Calculated properties

Calculations on Bi2TeO5(100) (Aem2) deposited on BaWO4(001) (I41/a) with r²SCAN+rVV10 yield a work of separation of 0.479 J m-2, a minimum atom–atom distance between film and substrate of 2.80 Å and an interface dipole barrier of 0.0220 eV.
With DFT-r2SCAN, we obtain for NbCu5 (space group Cmmm, #65) a lowest zone-center optical phonon frequency (negative if imaginary) of -41.77 cm⁻¹.
With DFT-HSE06, we obtain for Mg3HgPo4 (space group P-43m) a theoretical minimum direct band gap of 0.89 eV, a theoretical band gap in the presence of spin-orbit coupling of 0.10 eV and a theoretical minimum direct band gap with spin-orbit coupling of 0.10 eV.
Calculations on Co7Pd2 (space group P-31m, #162) with PET-OMat-S (machine-learned potential) yield a VRH shear modulus G of 85.63 GPa, a Young's modulus (Voigt–Reuss–Hill average) of 218.5 GPa, an elastic stiffness constant C11 of 297.3 GPa, an elastic stiffness constant C12 of 108.3 GPa, an elastic stiffness constant C13 of 79.53 GPa and an elastic stiffness constant C33 of 331.9 GPa.
With DFT-r2SCAN, we obtain for RbLaCu2F8 (space group I422, #97) a Cu–F nearest-neighbor distance of 1.88 Å, a La–F nearest-neighbor distance of 2.43 Å and a Rb–F nearest-neighbor distance of 2.78 Å.
With HSE06+D3, we obtain for Sn2S3Se (space group Pm) a theoretical Eg of 1.64 eV.
With DFT-r2SCAN, we obtain for copper indium disulfide (space group R3m, #160) an electron occupation of the 3d subshell per copper atom of 9.7, an EF-referenced center of mass of the occupied Cu 3d partial DOS of -2.21 eV, an electron occupation of the 5s subshell per indium atom of 1.0, an EF-referenced center of mass of the occupied In 5s partial DOS of -7.86 eV, an electron occupation of the 5p subshell per indium atom of 1.5 and an electron occupation of the 3p subshell per sulfur atom of 4.7.
Calculations on Y8AsP3Te3 (space group R-3m, #166) with r²SCAN+rVV10 yield an Y–P nearest-neighbor distance of 2.77 Å, an Y–As nearest-neighbor distance of 2.87 Å and an Y–Te nearest-neighbor distance of 3.09 Å.
Calculations on Ti2Nb2CoAl7 (space group Imm2, #44) with DFT-r2SCAN yield a magnetization M of 0.13 μ_B/atom.
Calculations on Ca4AuInN2 (space group Amm2) with DFT-HSE06 yield a theoretical band gap in the presence of spin-orbit coupling of 0.00 eV.
With TASK, we obtain for LiIBr2 (space group P63/mmc, #194) (+2% uniaxial strain along [1-100]) a theoretical minimum vertical band gap of 1.490 eV.
Calculations on Ca2RhN2 (space group I4/mmm, #139) with DFT-r2SCAN yield a density ρ of 4.43 g cm⁻³.
Calculations on CuInTeS (space group R3m, #160) with HSE06 with spin–orbit coupling yield an undoped Seebeck coefficient at 300 K in the density-of-states scattering model of -28 μV K⁻¹, an undoped Seebeck coefficient at 600 K in the density-of-states scattering model of -26 μV K⁻¹ and an undoped Seebeck coefficient at 900 K in the density-of-states scattering model of -22 μV K⁻¹.
Calculations on SrLa2Mn2O7 (space group I4mm, #107) with DFT-HSE06 yield a theoretical Eg (one spin channel) of 4.69 eV.
Calculations on Zr3VC3N (space group R3m, #160) with DFT-PBEsol yield a formation enthalpy of -1.05 eV/atom.
Calculations on CuAlP2S6 (space group R3, #146) with r²SCAN+rVV10 yield an n-type DOS effective mass of 0.48 m0, a conduction band effective density of states Nc at 300 K of 8.4e+18 cm^-3, an energy offset of the second conduction band from the first of 0.98 eV, a hole eff. mass of 1.3 m0, a hole density-of-states effective mass of 5.3 m0 and an effective density of states at the valence band edge at 300 K of 3e+20 cm^-3.
Calculations on ZnTe6O13 (space group R-3) with DFT-r2SCAN yield a specific heat at constant volume at 298 K of 0.381 J g⁻¹ K⁻¹.
Calculations on electrons in Mg2PdO4 (space group Cmmm) with HSE06 with spin–orbit coupling yield a thermopower S with 1e+18 carriers/cm³ at 600 K of -687 μV K⁻¹, a thermopower S with 1e+19 carriers/cm³ at 600 K of -490 μV K⁻¹, a thermopower S with 1e+20 carriers/cm³ at 600 K of -300 μV K⁻¹ and a thermopower S with 1e+21 carriers/cm³ at 600 K of -136 μV K⁻¹.
Calculations on Ba3Sb (space group P21/m, #11) with r²SCAN+rVV10 yield a cell volume per atom of 54.4 Å^3/atom.
Calculations on GeTeSe (space group P1, #1) with r²SCAN+rVV10 yield a mean Bader basin volume V_Bader of Ge of 18.0 Å³, a mean Bader basin volume V_Bader of Te of 39.8 Å³ and a mean Bader basin volume V_Bader of Se of 34.6 Å³.
With r²SCAN shifted to the HSE06 gap, we obtain for Pr2NCl3 (space group Ibam, #72) a refractive index at 589 nm for light polarized along a of 2.08, a real part of the refractive index for E ∥ b at 589 nm of 2.07 and a real part of the refractive index for E ∥ c at 589 nm of 2.13.
With r²SCAN+U+rVV10, we obtain for Al2TiBr8 (space group Pnnm, #58) an n-type DOS effective mass of 9.8 m0, a conduction band effective density of states Nc at 300 K of 7.7e+20 cm^-3, a separation between the lowest conduction band and the next one of the same spin of 0.00 eV, a hole density-of-states effective mass of 13 m0, an effective density of states at the valence band edge at 300 K of 1.2e+21 cm^-3 and a valence-band separation Ev1 − Ev2 within the VBM spin channel of 0.00 eV.
Calculations on a bilayer with SnSe on top of GeBi2Te4 with r²SCAN+rVV10 (remark: unreliable, as it has next to no gap) yield an E_bind of 19.6 meV Å⁻², an interlayer distance of 3.34 Å and an interfacial dipole step ΔV of -0.0720 eV.
With B1WC, we obtain for carbon dioxide (space group Pbcn, #60) (at 4 GPa) a theoretical Eg of 8.37 eV.
With DFT-r2SCAN, we obtain for La12Co6Al (space group Im-3, #204) a La 5d projected DOS at the Fermi level (states/eV per La atom) of 0.62, a La 4f projected DOS at the Fermi level (states/eV per La atom) of 0.071, a Co 3d projected DOS at the Fermi level (states/eV per Co atom) of 0.71 and an Al 3p projected DOS at the Fermi level (states/eV per Al atom) of 0.87.
With DFT-PBEsol, we obtain for the Sc4Ir2Si(0001) surface (space group R-3m, #166) (14.6 Å film) an electronic density of states near the Fermi level (within about 0.2 eV) of 0.556 states/eV per atom.
With r²SCAN with HSE06 band edges, we obtain for YAu on 6H-SiC(000-1) (remark: this method failed its lab check) a φBn of 1.50 eV and a φBp of 1.41 eV.
Calculations on RbMnPaSe4 (space group P21/m, #11) with r²SCAN+rVV10 yield a magnitude of the Mn quadrupole coupling constant of 23.4 MHz and a highest Mn NQR frequency of 6.61 MHz.
Calculations on NaTlHg2Sb2 (space group P-3m1, #164) with MACE-MPA-0+D3(BJ) (machine-learned potential) yield a cell volume per atom of 27.4 Å^3/atom.
Calculations on dizirconium silicide (space group I4/mmm, #139) with DFT-r2SCAN yield a cell volume per atom of 19.5 Å^3/atom. Experiment gives Zr2Si (I4/mcm) a volume of 19.39 Å³/atom (diffraction).
Calculations on electron transport in Rb2PtC2 (space group P-3m1, #164) with r²SCAN with spin–orbit coupling (remark: The undoped crystal's own electrons and holes change the coefficient by 10 μV/K or more up to 10¹⁹ per cm³ at 900 K, and the second set's often at heavier doping and lower temperature too. Those values hang on the gap, and on giving electrons and holes the same relaxation time. r2SCAN usually makes a gap too narrow. HSE06 gives these bands a gap of 1.49 eV) yield a thermopower S with 1e+18 carriers/cm³ at 900 K of -287 μV K⁻¹, a thermopower S with 1e+19 carriers/cm³ at 900 K of -438 μV K⁻¹, a thermopower S with 1e+20 carriers/cm³ at 900 K of -256 μV K⁻¹ and a thermopower S with 1e+21 carriers/cm³ at 900 K of -90 μV K⁻¹.
With DFT-PBEsol, we obtain for a neutral Pd vacancy (site 1 of 4) in Pd5Bi2 (space group P-1) (28-atom cell, Bi-rich) a defect formation energy of 0.35 eV.